UNa2B2O7 (C2/c) was studied in DFT-r2SCAN, where its hole mass along the b-axis equals 1.3 mₑ, its effective hole mass mh parallel to [101] equals 1.7 mₑ and its effective hole mass 5° away from the [10−1] direction equals 5.0 mₑ. Within r²SCAN+D3(BJ)-ATM, a neutral vacancy on the barium sublattice in Mg2BaS3 (Immm) (30-atom cell) is found to have a maximum local spin moment of 0.201 μ_B. Within r²SCAN + spin-orbit coupling, RuNiMnGe (F-43m) is found to have an orbital moment of Mn for a-axis magnetisation of 0.017 μ_B, an orbital moment of Ni for a-axis magnetisation of 0.033 μ_B and an orbital moment of Ru for a-axis magnetisation of -0.026 μ_B. Se16S2 (P-1) was studied in DFT-r2SCAN, where its calculated density equals 4.18 g/cm^3, its energy relative to competing phases equals 33 meV atom⁻¹ and its crystal binding energy relative to isolated atoms equals 2.54 eV atom⁻¹. Within r²SCAN+rVV10, Pm-3m AuZn(110) on P42/mnm MgH2(110) (remark: this method failed a lab check: work of separation) is found to have a work of separation of 0.935 J/m^2. Within DFT-HSE06, SnHg2Se4 (I-4) is found to have a calculated E_gap of 1.01 eV. AgTa3 (Cmmm) was studied in DFT-r2SCAN, where its enthalpy of formation equals 0.12 eV atom⁻¹. Ta2Pa2Na2O11 (C2/c) was studied in r²SCANh, where its mean atomic volume equals 14.0 Å^3/atom. Within DFT-r2SCAN, PtPd4Ba8 (R-3m) is found to have a magnetic moment per atom of 0.04 μB/atom. Within DFT-r2SCAN, BaK6O4 (P63mc) is found to have a distance to the convex hull of 32 meV atom⁻¹, a crystal binding energy relative to isolated atoms of 3.11 eV atom⁻¹ and a calculated density of 3.00 g/cm^3. amorphous Fe77B23 was studied in DFT-r2SCAN (remark: a learned potential made the glass), where its harmonic heat capacity at 100 K equals 0.231 kJ/(kg K), its harmonic heat capacity at 150 K equals 0.334 kJ/(kg K), its harmonic heat capacity at 200 K equals 0.397 kJ/(kg K), its harmonic heat capacity at 250 K equals 0.437 kJ/(kg K), its harmonic heat capacity at 300 K equals 0.464 kJ/(kg K) and its harmonic heat capacity at 400 K equals 0.496 kJ/(kg K). Bi2RhBa5 (Pbam) was studied in r²SCAN+rVV10, where its elastic stiffness constant C44 equals 23.3 GPa, its elastic stiffness constant C55 equals 16.1 GPa and its elastic stiffness constant C66 equals 14.7 GPa. Within DFT-r2SCAN, Sc2TeO6 (P42/mnm) is found to have an O 2p PDOS per atom integrated over occupied states of 5.0 and a centre of gravity of the occupied O 2p states with respect to the top of the valence band of -2.55 eV. Within DFT-r2SCAN, Mn3PdS6 (R-3) is found to have an elastic shear modulus of 26 GPa and a modulus of elasticity of 68 GPa. Within DFT-r2SCAN, YGe (1 0 1) (I41/amd) (Y-terminated, with Ge and Y beneath) is found to have a directionally averaged tensile surface stress of 1.6 N/m. CuPtZr4 (1 1 0) (P4/mmm) (7.0 Å film) was studied in DFT-HSE06, where its calculated E_gap equals 0.00 eV. hexagonal LuH3 was studied in DFT-r2SCAN, where its bulk modulus equals 90 GPa. Measurements on it find a bulk modulus of 90 GPa (hexagonal (hcp metal sublattice), pressure derivative fixed at 4, equation of state fit). Within r²SCAN with HSE06 band edges, interstitial hydrogen in ScCuS2 (P3m1) (in the growth that favours it most) is found to have an E_form (EF at midgap) of 1.92 eV. Within r²SCAN+rVV10, InNaTe (Cmcm) is found to have an electron band mass of 0.14 mₑ. EuLi2SiO4 (P3121) was studied in DFT-r2SCAN, where its mean atomic volume equals 11.2 Å^3/atom. Within DFT (LDA), PtKO6I (P312) is found to have a lowest optical phonon frequency at Γ (imaginary shown as negative) of 131.2 cm⁻¹. Valence-band holes in LiRb2PO4 (Cmc21) was studied in r²SCAN + spin-orbit coupling (remark: The holes are so heavy that they may hop rather than move in bands, which the calculation assumes), where its thermopower at 900 K for a doping level of 1e+18 cm⁻³ equals 846 uV/K, its thermopower at 900 K for a doping level of 1e+19 cm⁻³ equals 648 uV/K, its thermopower at 900 K for a doping level of 1e+20 cm⁻³ equals 450 uV/K and its thermopower at 900 K for a doping level of 1e+21 cm⁻³ equals 251 uV/K. Within DFT-r2SCAN, ZnSrAs2O7 (P21/c) is found to have a root-mean-square displacement of Sr along one axis at 298 K of 0.095 Å, a root-mean-square displacement of Zn along one axis at 298 K of 0.090 Å, a root-mean-square displacement of As along one axis at 298 K of 0.077 Å and a root-mean-square displacement of O along one axis at 298 K of 0.102 Å. zincblende MgSe (at 1 GPa) was studied in DFT-PBEsol, where its bulk modulus equals 52 GPa. Measurements on MgSe (Fm-3m) find a bulk modulus of 62.8 GPa (powder, energy-dispersive X-ray diffraction under pressure).